First-principles data

r²SCAN+rVV10 gives orthorhombic CuPtAsS2 in Cmc21 a net moment of 0.00 μB per atom. rVV10 predicts that a two-dimensional structure of orthorhombic GeSe (3 monolayers) has a cleavage energy of 0.50 J/m². r2SCAN predicts that NbVC in P3m1 has a bulk modulus of 231 GPa. PBE gives neutral Ga_{As} (site 2 of 2) in monoclinic Al3Ga3As4Bi2 in Cm (calculated in a cell of 48 atoms) a computed gap between filled and empty levels of 0.000 eV. HSE06 predicts that orthorhombic YBO3 in P212121 has a computed least direct gap of 6.98 eV. PBE gives cubic BAs in F-43m (at 9 GPa) a shear modulus (Hill average) of 136.4 GPa, a Young's modulus (Hill average) of 322.1 GPa, an elastic constant C11 of 309.6 GPa, an elastic constant C12 of 97.21 GPa and an elastic constant C44 of 161.3 GPa. When BAs (F-43m) at ambient pressure is measured, the C44 is 173 GPa (single crystal, 295 K, picosecond interferometry). When BAs (cubic, F-43m) at ambient pressure is measured, the Young's modulus is 388 GPa (single crystal) and the C11 is 285 GPa (single crystal, 298 K). When BAs (zinc blende, F-43m) at ambient pressure is measured, the shear modulus is 128 GPa (single crystal, from measured elastic constants) and the C12 is 79.5 GPa (single crystal, from C11 and literature bulk modulus). PET-MAD-S 1.6 (machine-learned potential) gives tetragonal KLiSe in P4/nmm (-0.75% equibiaxial strain in (110)) an energy relative to the unstrained cell of 0.510 meV/atom and a mean in-plane stress, positive in tension of -0.439 GPa. MACE-MPA-0 (machine-learned potential) predicts that tetragonal Fe3Pt2Ni3 in P4mm (uniaxial [110] strain of -1.5%) has an energy relative to the unstrained cell of 2.323 meV/atom and a uniaxial stress, positive in tension of -4.021 GPa. PBEsol predicts that trigonal SrAlSiH in P3m1 (-0.75% equibiaxial strain in (0001)) has a strain normal to the (0001) plane of 0.639 %. an independent-particle absorption spectrum (r²SCAN+rVV10, shifted to HSE06's gap) predicts that hexagonal KAgSe in P63/mmc has a birefringence at 589 nm of 0.610, a refractive index at 589 nm of 2.57 and a computed height of the onset of absorption above the band gap of 0.01 eV. PBE gives Li4ICl3 in Pm-3m an energy of formation of -1.64 eV per atom. PBE gives trigonal Na2As2SnS6 in P-3 a mean electron mass of 0.39 electron masses.